DFT results

We ran DFT-r2SCAN on rhombohedral ditantalum boride (Ta2B) in No. 160 and found that its volume is 14.0 Å³ per atom. Experiment gives Ta2B (I4/mcm) a volume of 13.56 Å³/atom (diffraction).
When orthorhombic germanium diphosphide (GeP2) in No. 55 is calculated with DFT-r2SCAN, the volume is 22.6 Å³ per atom.
We ran DFT-r2SCAN on MgRh3C in Pm-3m and found that its nearest neighbours (Rh–C) is 2.02 Å and its nearest neighbours (Mg–Rh) is 2.85 Å.
When orthorhombic LaNi2Al2 in No. 70 is calculated with DFT-r2SCAN, the colour CIELAB (L*) is 75, the colour CIELAB (a*) is 3, the colour CIELAB (b*) is 1 and the colour CIELAB (C*) is 3.
We ran DFT-r2SCAN on rhombohedral cadmium metastannate and found that its calculated least direct gap with spin-orbit coupling is 1.90 eV. When it is measured, the band gap is 3.07 eV (ilmenite).
When Ca2FeIrO6 in P21/c is calculated with DFT-HSE06, the calculated least direct gap is 1.44 eV.
When tetragonal Rb2CdCrCl6 in No. 139 is calculated with r²SCAN + SOC, the orbital moments (spins along c, Cr) is -0.031 μB.
When La2Cu5Si3 in Ibam is calculated with DFT-r2SCAN, the absorption of a small sphere in water (400 to 700 nm) is 20 μm²/μm³ and the absorption of a small sphere in water (700 to 1350 nm) is 6.9 μm²/μm³.
When CsCl(110) on a Cs2O(0001) substrate is calculated with r²SCAN+rVV10, the work of separation is 0.184 J/m², the shortest distance across is 3.65 Å and the interface dipole is -0.170 eV.
When Fe2AlGe in P4/mmm is calculated with DFT-r2SCAN, the permittivity at 633 nm (ε1) is -0.29 and the permittivity at 633 nm (ε2) is 17.
When tetragonal K2UWO6 in No. 139 is calculated with r²SCAN+U shifted to the HSE06 gap, the refractive index at long wavelengths is 2.30, the electronic permittivity is 5.28, the refractive index at 589 nm is 2.58, the birefringence at long wavelengths is 0.149, the birefringence at 589 nm is 0.554 and the onset of direct absorption at 1 per μm is 1.44 eV.
We ran r²SCAN+rVV10 on monolayer WSTe stacked on monolayer PdSe2 and found that its binding energy is 16.43 meV/Å², its spacing is 3.531 Å and its interface dipole is -0.172 eV.
When Li3CrO3H3 in R3 is calculated with DD-RSH-CAM, the calculated band gap is 4.07 eV.
When Mn2Cu3Ge in P63/mmc is calculated with WC (remark: not the ground state), the density of states within about 0.4 eV of the Fermi level is 0.728 states/eV per atom, the spin polarisation near the Fermi level is -51.72 % and the largest spin moment on one atom is 3.412 μB.
When monoclinic HfZr4Ru in No. 12 is calculated with DFT-r2SCAN, the shear modulus is 55.4 GPa, the Young's modulus is 143 GPa, the Poisson ratio is 0.29, the density is 8.54 g/cm³, the hydrostatic bulk modulus is 115 GPa and the universal anisotropy index is 0.21.
When CsNaThF6 in P-3 is calculated with DFT-r2SCAN, the electron effective mass is 11.00 electron masses.